NaAgMnTe2 [P3m1], Bi substituting for Te (next to 1 Ag and 3 Mn), 1 in 12 / r²SCAN (remark: not the ground state) / a-axis lattice constant: 4.548 Å / unit cell dimension c: 7.759 Å / mean dopant-site bond length (CN = 4): 2.863 Å / relative change in volume per atom: 0.009 %
YbCoIn₅ [P4/mmm, tetragonal] / PBEsol / a-axis lattice constant: 4.498 Å / unit cell dimension c: 7.391 Å / density: 8.950 g cm⁻³ / average nearest-neighbour interatomic distance: 2.818 Å; vs expt.: a = 4.559, c = 7.433 Å (diffraction)
LaRu4Sb12 [Im-3] / PBE0 / a-axis lattice constant: 9.267 Å; vs expt.: a = 9.277 Å (single crystal)
pyrite-type ZnS₂ / optB86b-vdW / a-axis lattice constant: 5.950 Å; vs expt.: a = 5.954 Å (pyrite, synthesized under high pressure)
MoRuGe [P6̄m2, hexagonal] / r²SCAN / a-axis lattice constant: 4.230 Å / unit cell dimension c: 2.813 Å / density: 10.27 g cm⁻³ / average nearest-neighbour interatomic distance: 2.566 Å
TaTe₄ [Cccm, orthorhombic] / PBEsol / a-axis lattice constant: 9.202 Å / lattice parameter b: 9.207 Å / unit cell dimension c: 6.779 Å
La₂CdZnAs₂O₂ [P4̄m2, tetragonal] / r²SCAN / a-axis lattice constant: 4.164 Å / unit cell dimension c: 9.213 Å
Au5InF8 [R-3m] / r²SCAN (remark: doubtful) / a-axis lattice constant: 5.887 Å
TiPtNi2Si4 [Pm] / r²SCAN / a-axis lattice constant: 5.424 Å / lattice parameter b: 3.411 Å / unit cell dimension c: 5.948 Å / density: 7.134 g cm⁻³ / average nearest-neighbour interatomic distance: 2.348 Å / β (conventional cell): 90.96 degrees
Tl₄Nb₂S₁₁ [P1̄, triclinic] / rev-vdW-DF2 / a-axis lattice constant: 7.786 Å / lattice parameter b: 8.854 Å / unit cell dimension c: 13.284 Å / unit cell angle ∠(b, c): 72.73 degrees / unit-cell angle β: 88.70 degrees / lattice angle γ: 85.98 degrees
D023 HfAl3 [I4/mmm] / PBEsol / a-axis lattice constant: 3.970 Å / unit cell dimension c: 17.047 Å; vs expt.: a = 3.98 Å (ZrAl3 type (DO23), slightly Al-rich)
Pb₄SnSe₂Te₃ [R3m, rhombohedral] / HSE06 / a-axis lattice constant: 4.483 Å / unit cell dimension c: 54.91 Å / density: 7.757 g cm⁻³ / average nearest-neighbour interatomic distance: 3.137 Å / shortest Se–X distance (X in the first shell): 3.076 Å / longest Se–neighbour distance in the first coordination sphere: 3.136 Å
chalcopyrite AgAlTe₂, phosphorus on the silver site (P_Ag), 1 in every 8 substituted / HSE06 / a-axis lattice constant: 6.443 Å / unit cell dimension c: 11.86 Å / mean dopant-site bond length (CN = 4): 2.739 Å / relative change in volume per atom: -0.307 %
Pt [Fm3̄m, cubic] / LAK / a-axis lattice constant: 4.014 Å; vs expt.: a = 3.924 Å (fcc)
Mg2Zr3O8 [C2/m], Sb substituting for Zr (site 2 of 2), 1 in 6 / r²SCAN / a-axis lattice constant: 9.999 Å / lattice parameter b: 6.280 Å / unit cell dimension c: 5.472 Å / mean dopant-site bond length (CN = 6): 2.120 Å / relative change in volume per atom: 0.409 %
ZrHfSe₂Te₂ [P2/m, monoclinic] / r2SCAN+rVV10 / a-axis lattice constant: 6.592 Å / lattice parameter b: 3.873 Å / unit cell dimension c: 6.688 Å / density: 6.651 g cm⁻³ / average nearest-neighbour interatomic distance: 2.744 Å / β (conventional cell): 93.16 degrees
Cr₃Pd₂ [Fmmm, orthorhombic] / PBEsol / a-axis lattice constant: 3.903 Å / lattice parameter b: 3.905 Å / unit cell dimension c: 16.57 Å / density: 9.697 g cm⁻³ / average nearest-neighbour interatomic distance: 2.482 Å / mean Cr–neighbor distance (8 nearest neighbors): 2.467 Å
Pd₅InSb [P4/mmm, tetragonal] / r²SCAN / a-axis lattice constant: 4.077 Å / unit cell dimension c: 7.302 Å / density: 10.52 g cm⁻³ / average nearest-neighbour interatomic distance: 2.698 Å
MgZn2O3 [P3m1], at 5 GPa / r²SCAN / a-axis lattice constant: 3.194 Å / unit cell dimension c: 7.784 Å / density: 4.904 g cm⁻³ / average nearest-neighbour interatomic distance: 1.948 Å / shortest O–X distance (X in the first shell): 1.941 Å / longest O–neighbour distance in the first coordination sphere: 1.960 Å
tetragonal Mo₅Si₃ [I4/mcm, tetragonal] / AM05 / a-axis lattice constant: 9.593 Å / unit cell dimension c: 4.859 Å; vs expt.: a = 9.642, c = 4.909 Å
CaLaSe₂ [P4/mmm, tetragonal], -1.5% (001) biaxial strain / r²SCAN / a-axis lattice constant: 4.201 Å / unit cell dimension c: 6.067 Å / density: 5.225 g cm⁻³ / average nearest-neighbour interatomic distance: 2.971 Å / shortest Ca–X distance (X in the first shell): 2.971 Å / longest Ca–neighbour distance in the first coordination sphere: 3.034 Å
Ba3Ti2S7 [I4/mmm] / PBEsol / a-axis lattice constant: 4.732 Å / unit cell dimension c: 24.96 Å / density: 4.351 g cm⁻³ / average nearest-neighbour interatomic distance: 2.585 Å / shortest Ba–X distance (X in the first shell): 3.097 Å / longest Ba–neighbour distance in the first coordination sphere: 3.364 Å
GeSi₂ [P3̄m1, trigonal] / r²SCAN / a-axis lattice constant: 3.896 Å / unit cell dimension c: 9.532 Å / density: 3.414 g cm⁻³ / average nearest-neighbour interatomic distance: 2.369 Å / shortest Ge–X distance (X in the first shell): 2.391 Å / longest Ge–neighbour distance in the first coordination sphere: 2.406 Å
YFeGe [I4/mmm, tetragonal] / PBEsol / a-axis lattice constant: 4.007 Å / unit cell dimension c: 13.31 Å
Zn₇S₄Se₃ [Cm, monoclinic], cadmium on the zinc site (Cd_Zn) (site 4 of 7), 1 in every 14 substituted / r²SCAN / a-axis lattice constant: 17.06 Å / lattice parameter b: 3.916 Å / unit cell dimension c: 9.587 Å / mean dopant-site bond length (CN = 4): 2.569 Å / relative change in volume per atom: 1.765 %
open-framework Si (Si24), +0.8% [010] uniaxial strain / HSE06 / a-axis lattice constant: 3.824 Å / lattice parameter b: 10.78 Å / unit cell dimension c: 12.66 Å / density: 2.145 g cm⁻³ / average nearest-neighbour interatomic distance: 2.349 Å / shortest Si–X distance (X in the first shell): 2.347 Å; vs expt.: Si (Cmcm): a = 3.818, b = 10.692, c = 12.637 Å (powder X-ray diffraction, on the paper's own axes); unstrained Si (Si24, Cmcm): density = 2.163 g/cm³
SmCoSi [P4/nmm, tetragonal] / PBEsol / a-axis lattice constant: 3.875 Å / unit cell dimension c: 7.071 Å / density: 7.425 g cm⁻³ / average nearest-neighbour interatomic distance: 2.510 Å; vs expt.: a = 4.01, c = 6.776 Å (PbFCl type)
Ti₄NiZn [P4/mmm, tetragonal] / r²SCAN / a-axis lattice constant: 2.981 Å / unit cell dimension c: 10.30 Å / density: 5.723 g cm⁻³ / average nearest-neighbour interatomic distance: 2.681 Å
C₂H₆Zn [P2₁/c, monoclinic], at p = 2 GPa / HSE06+D3 / a-axis lattice constant: 3.725 Å / unit cell dimension c: 7.067 Å / density: 2.081 g cm⁻³ / average nearest-neighbour interatomic distance: 1.184 Å / shortest C–X distance (X in the first shell): 1.090 Å / longest C–neighbour distance in the first coordination sphere: 1.092 Å; vs expt.: C2H6Zn (P21/c): a = 7.457 Å (single crystal, 150 K, single-crystal X-ray diffraction, on the paper's own axes)
NaLiSeO₄ [I4̄, tetragonal] / HSE06 / a-axis lattice constant: 5.240 Å / unit cell dimension c: 7.669 Å / density: 2.727 g cm⁻³ / average nearest-neighbour interatomic distance: 1.791 Å
Sr₈RuIr₃ [Pm3̄m, cubic], +2% [111] uniaxial strain / r²SCAN / a-axis lattice constant: 7.231 Å / density: 6.059 g cm⁻³ / average nearest-neighbour interatomic distance: 3.112 Å / shortest Ru–X distance (X in the first shell): 3.118 Å / longest Ru–neighbour distance in the first coordination sphere: 3.203 Å / mean ε_trans: -0.810 %
scheelite-type YVO₄ [I4₁/a, tetragonal] / r²SCAN / a-axis lattice constant: 5.028 Å / unit cell dimension c: 11.20 Å; vs expt.: a = 5.04, c = 11.24 Å (powder, X-ray diffraction)